Computed values

Within SevenNet-l3i5 (machine-learned potential), L12-ordered AgCu$_{3}$ is found to have a volume of 13 Å³ per atom.
tetragonal Ta$_{3}$W$_{2}$Al [No. 123] was studied in r2SCAN meta-GGA, where its volume equals 17 Å³ per atom.
Within r2SCAN meta-GGA, triclinic KSn(SO$_{4}$)F [No. 2] is found to have a volume of 17 Å³ per atom. In experiments on KSn(SO4)F (P-1), the volume is 16.49 Å³/atom (diffraction).
SrMg2Ir4Si4 [I-42m] (-3% uniaxial strain along [100]) was studied in PET-MAD-S 1.6 (machine-learned potential), where its volume equals 18 Å³ per atom.
Within r2SCAN meta-GGA, triclinic TiB$_{4}$O$_{2}$N$_{4}$ [No. 2] is found to have a volume of 10 Å³ per atom.
tetragonal Be$_{2}$SSe [No. 115] ((100) plane strained biaxially by +2%) was studied in SCAN, where its volume equals 16 Å³ per atom.
orthorhombic PbGe$_{2}$ [No. 44] was studied in GGA-PBEsol, where its volume equals 28 Å³ per atom.
orthorhombic Zr$_{4}$V$_{4}$Ni$_{3}$Ru [No. 38] was studied in r2SCAN meta-GGA, where its volume equals 16 Å³ per atom.